Calculated properties

formula & space group & case & theory & calculated energy gap [eV] & experimental value \\
\hline
GaAlNAs & P3m1 & at a pressure of 3 GPa & DFT (LDA) & 0.00 & - \\
Ag$_{2}$CdSnTe$_{4}$ & I$\bar{4}$2m & - & hybrid DFT (HSE06) & 0.61 & - \\
TiO$_{2}$ & Pnma & - & DFT (r2SCAN) & 2.62 & TiO2 (phase not stated): band gap = 3.0 eV (298 K) \\
CrHP$_{2}$O$_{7}$·7H$_{2}$O & P$\bar{1}$ & - & hybrid DFT (HSE06) & 5.70 & - \\
Sn3Ge2Si & Cm & (010) surface, 4.3 Å film, hydrogen-capped & DFT-PBEsol & 1.66 & - \\
wurtz-stannite Ag$_{2}$CdSiS$_{4}$ & - & - & PBE0-1/3 & 3.57 & band gap = 2.56 eV (powder, diffuse reflectance) \\
Mg4Pt3In & P4/mmm & - & AM05 & 0.00 & - \\
CrTa2NbN4 & R3m & - & DFT (LDA) & 0.00 & - \\
NiTa2O6 & P42/mnm & on the r2SCAN+U structure & HISS & 5.23 & - \\
K$_{2}$LuInO$_{4}$ & P2/m & - & optB88-vdW & 2.25 & - \\
Hf3TiSe8 & R-3m & - & BEEF-vdW & 0.21 & - \\
CH$_{6}$F$_{6}$N$_{3}$Bi & R$\bar{3}$m & - & HSE06+D3 & 2.38 & - \\
Te & Pnnm & - & rev-vdW-DF2 & 0.00 & Te (trigonal): band gap = 0.33 eV (300 K, direct) \\
Pb$_{2}$GeSe$_{2}$Te & P3m1 & - & GW (G₀W₀@HSE06) & 1.07 & - \\
KNaAgF6 & C2 & - & hybrid DFT (HSE06) & 2.21 & - \\
Cd2 F7 Li2 Rb1 & I4/mmm & - & DFT (r2SCAN) & 4.15 & - \\
Sc6AsP2Se3 & C2/m & - & DFT (r2SCAN) & 0.00 & - \\
Bi$_{3}$Sb$_{2}$Te & P$\bar{3}$m1 & - & HSEsol & 0.00 & - \\
La3YSb4 & Cmmm & - & hybrid DFT (HSE06) & 0.00 & - \\
Sc$_{4}$Mo$_{2}$Sn$_{3}$C$_{3}$ & C2/c & - & hybrid DFT (HSE06) & 0.00 & - \\
ordered TlYTe$_{1.5}$Se$_{0.5}$ & P3m1 & - & hybrid DFT (HSE06) & 1.27 & - \\
AgAlTe2 & P3m1 & - & HSE03 & 0.39 & AgAlTe2 (chalcopyrite, I-42d): band gap = 2.2 eV \\
MgLaCuP$_{2}$ & P3m1 & in the MgYCuP$_{2}$ lattice & hybrid DFT (HSE06) & 0.87 & - \\
CsTl$_{2}$NbTe$_{4}$ & I$\bar{4}$2m & - & hybrid DFT (HSE06) & 2.31 & - \\
Cs$_{2}$Cd$_{3}$S$_{5}$ & C2 & - & r2SCANh & 2.73 & - \\
rhombohedral Al4C3 & R-3m & +1.2% uniaxial strain along [11-20] & hybrid DFT (HSE06) & 2.04 & unstrained Al4C3 (R-3m): band gap = 2.3 eV (single crystal, optical absorption) \\
Zn$_{2}$NCl & Pna2$_{1}$ & - & hybrid DFT (HSE06) & 3.61 & band gap = 3.21 eV \\
AlGeP & P3m1 & - & GW (G₀W₀@r2SCAN) & 1.51 & - \\
KZnMnCl$_{5}$ & C2/c & - & hybrid DFT (HSE06) & 5.05 & - \\
KLaO$_{2}$ & P6$_{3}$/mmc & at a pressure of 10 GPa & WC & 3.65 & - \\
Na$_{2}$Sn$_{3}$Cl$_{8}$ & C2/m & - & r2SCAN+rVV10 & 3.01 & - \\
Cu$_{2}$ZnCr$_{8}$TiS$_{16}$ & P$\bar{4}$m2 & - & DFT (r2SCAN) & 0.22 & - \\